Formula; Space group; System; Theory; Remark; Cell volume per atom [Å^3/atom]; observed
TlRuO4Cl; C2/m; -; r2SCAN+rVV10; -; 18.9; -
MoAgSi2; P4/nmm; non-spin-polarized; r²SCAN; -; 14.6; -
Tc2OsN; P-6m2; -; r²SCAN; -; 11.8; -
Sr4CrMoO8; C2/m; -; r2SCAN+U; -; 13.7; -
La5Zn2Te; I4/mcm; -; r²SCAN; -; 30.8; -
RaGdCuS3; Cmcm; -; r²SCAN; -; 24.4; -
C2H4N4O3S; P21/c; -; r2SCAN+rVV10; -; 10.2; volume = 10.69 Å³/atom (120 K, diffraction)
Pt5Co2Sn; I4/mmm; -; r²SCAN; -; 14.9; -
CsRbLiAlH6; P3m1; -; PET-OMat-S (machine-learned potential); -; 15.8; -
Rb2RuO4 (rubidium ruthenate(VI)); Pnma; -; r²SCAN; -; 19.9; -
Pb3ZnSTe3; R3m; -; PET-MAD-S 1.6 (machine-learned potential); doubtful: this method may have relaxed the cell to another structure than the given one; 30.7; -
TmAuGe; P63mc; -; SevenNet-l3i5 (machine-learned potential); -; 20.7; -